Experimentally, unstrained Rb2PtC2 (P-3m1) has a highest zone-centre phonon of 1833 cm⁻¹ (powder, Raman). When trigonal Rb2PtC2 (P-3m1) (in the Cs2PtC2 lattice) is calculated with PBEsol (remark: without LO-TO splitting), the maximum zone-center phonon frequency (no LO-TO splitting) is 1761 cm^-1.